First-principles data

crystal  space group  system  functional  remark  result  experimental value
V4MgCu3O14  P1  temperature: 300  PBEsol  -  τ_4ph⁻¹/τ_tot⁻¹ of heat-carrying modes (300 K, BTE, PBEsol) 30.6 %; thermal-conductivity-weighted median phonon mean free path Λ_50 at room temperature (Boltzmann transport, PBEsol) 8.0 nm  -
Na3GaCr2Se6  C2/m  -  r2SCAN  -  mean Bader effective charge Q_B of Na 0.85 e; mean Bader effective charge Q_B of Ga 1.17 e; mean Bader effective charge Q_B of Cr 1.30 e; mean Bader effective charge Q_B of Se -1.05 e  -
TmPS  Pnma  -  r2SCAN  -  mean Tm on-site force constant 139 N/m; mean P on-site force constant 152 N/m; mean S on-site force constant 136 N/m  -
La3AgO6  P2/m  interstitial Ag  r2SCAN with HSE06 band edges  further charges may be stable  ZPL energy for hole capture by the +1 charge state 1.23 eV; ΔE_b (classical, nonradiative hole capture, q = +1) 0.10 eV  -
GaMnGe  P4/nmm  under biaxial strain of +2% in the (001) plane, other dimensions fixed  PBEsol  -  average nearest-neighbor distance ⟨d_NN⟩ 2.518 Å; d_min(Mn–first shell) 2.532 Å; largest Mn–ligand distance in the first coordination shell 2.807 Å  -
Nb5C4N  R-3m  at 5 gigapascals  MACE-MPA-0 (machine-learned potential)  -  V/N 11.2 Å³ per atom  -
vanadium disilicide  Fddd  biaxial ε_∥ = -1.5%, (100) plane  r2SCAN+rVV10  -  V/N 12.2 Å³ per atom  unstrained VSi2 (P6422): volume = 12.82 Å³/atom (diffraction)
YNi6Si6  P-4b2  (001) surface, ending in half a plane of Y over 2 Si  r2SCAN  -  work function Φ 3.91 eV  -
SnPSe3  Pc  Si substituting for P (site 1 of 2), 1 in 8  HSE06  doubtful: this method may have relaxed the cell to another structure than the given one  calculated maximum gap around the Fermi energy 2.105 eV; calculated E_gap (HOMO-LUMO) 0.000 eV  undoped SnPSe3 (Pc): band gap = 2.0 eV (77 K)
Hg5SeS4  P3m1  -  r2SCAN + SOC  The undoped crystal's own electrons and holes change the coefficient by 10 μV/K or more up to 10¹⁹ per cm³ at 300 K, up to 10²⁰ at 600 K and up to 10²⁰ at 900 K, and the second set's often at heavier doping and lower temperature too. Those values, of which some even have their sign reversed, hang on the gap, and on giving electrons and holes the same relaxation time. r2SCAN can close a real gap  undoped thermopower S at room temperature with relaxation time inversely proportional to the DOS -139 μV K⁻¹; undoped thermopower S at 600 K with relaxation time inversely proportional to the DOS -113 μV K⁻¹; undoped thermopower S at 900 K with relaxation time inversely proportional to the DOS -94 μV K⁻¹  -
BaMnP2S8  P-3  at 300 K  r2SCAN  -  κ_L along a 1.5 W/(m·K); lattice thermal conductivity along the b axis 1.5 W/(m·K); κ_L along c 0.88 W/(m·K)  -
Fe2Cu2Ge4O13  P21/m  -  r2SCAN+U and HSE06  -  band center of the strongest IR absorption 705 cm-1; integrated intensity of the strongest infrared absorption band 2338 km/mol; total infrared intensity 14141 km/mol; highest polar LO phonon frequency 1027 cm-1  -
Zn2Cd5Te7  R3m  -  Stillinger-Weber (force field)  -  lowest ω_opt(Γ) (< 0 if imaginary) 20.42 cm-1  -
Si0.95B0.05O1.98 glass  -  -  r2SCAN+rVV10  a learned potential made the glass; this method failed its lab check; its conductivities tend to be low  κ_AF at 100 K 0.471 W/(m·K); κ_AF at 150 K 0.657 W/(m·K); κ_AF at 200 K 0.787 W/(m·K); κ_AF at 250 K 0.882 W/(m·K); κ_AF at 400 K 1.05 W/(m·K); κ_AF at 500 K 1.11 W/(m·K)  -
PbCr5  Cmmm  -  PBEsol  doubtful  lowest ω_opt(Γ) (< 0 if imaginary) 71.73 cm-1  -
Pt6MgSb  P4/mmm  -  r2SCAN  -  ε_1 at 633 nm 16; imaginary permittivity ε″ at 633 nm 40  -
La3Pd2Si3  Cmcm  -  r2SCAN  -  bare plasma frequency ω_pl 2.04 eV; √⟨v_F²⟩ 2.78 ×10⁵ m/s; figure of merit ρ_0λ 35.7 ×10⁻¹⁶ Ω m²; min. plasma freq. 1.40 eV; max. plasma freq. 2.59 eV; product of bulk resistivity and mean free path (ρ_0λ) along the optimal axis 24.3 ×10⁻¹⁶ Ω m²  -
C2HgN2Se2  Cmce  -  r2SCAN  -  calculated electronic band gap 0.00 eV  -
Sn3Co2  C2/c  -  r2SCAN  -  Co 3d projected DOS at the Fermi level (states/eV per Co atom) 0.48; Sn 5s projected DOS at the Fermi level (states/eV per Sn atom) 0.024; Sn 5p projected DOS at the Fermi level (states/eV per Sn atom) 0.18  -
GaMnCu2S4  I-42m  -  r2SCAN  -  shortest Cu–S distance 2.28 Å; shortest Ga–S distance 2.29 Å; shortest Mn–S distance 2.36 Å  -
Ba2SrGa2As4  C2/m  holes  r2SCAN + SOC  The undoped crystal's own electrons and holes change the coefficient by 10 μV/K or more up to 10¹⁹ per cm³ at 300 K, up to 10²⁰ at 600 K and up to 10²⁰ at 900 K, and the second set's often at heavier doping and lower temperature too. Those values, of which some even have their sign reversed, hang on the gap, and on giving electrons and holes the same relaxation time. r2SCAN usually makes a gap too narrow. HSE06 gives these bands a gap of 0.44 eV  Seebeck coefficient (1e+18 cm⁻³ doping, 900 K) -74 μV K⁻¹; Seebeck coefficient (1e+19 cm⁻³ doping, 900 K) -55 μV K⁻¹; Seebeck coefficient (1e+20 cm⁻³ doping, 900 K) 113 μV K⁻¹; Seebeck coefficient (1e+21 cm⁻³ doping, 900 K) 98 μV K⁻¹  -
Cu7Ge2  P-62m  -  r2SCAN  -  formation energy 0.09 eV atom⁻¹  -
FeSnP2O8  P21/m  -  r2SCAN+U shifted to the HSE06 gap  -  calculated onset energy in excess of the band gap E_g 2.05 eV; absorption threshold for vertical transitions at α = 10 μm⁻¹ 5.92 eV; coefficient of direct absorption for 589 nm light 0.00 per μm; ideal solar cell efficiency for a 0.5 μm thick absorber with direct absorption only 4.5 %  -
As2SSe2  R-3m  -  LAK  -  calculated minimum vertical band gap 0.846 eV  -